weberite-type Sm3NbO7 (space group C2221, #20) was studied in HSE06 (remark: 4f levels left out), where its calculated bandgap energy equals 4.4 eV. cubic K2SiF6 was studied in LDA, where its calculated bandgap energy equals 8.1 eV. When K2SiF6 (Fm-3m) is measured, the optical gap is 9.6 eV (powder, 7.3 K, exciton peak in synchrotron VUV luminescence excitation spectrum). CsBeH3 (space group Immm, #71) was studied in r²SCAN+rVV10, where its calculated bandgap energy equals 4.6 eV. Within HSE06, ZnPtTe2 (space group P42/mmc, #131) is found to have a calculated bandgap energy of 0.7 eV.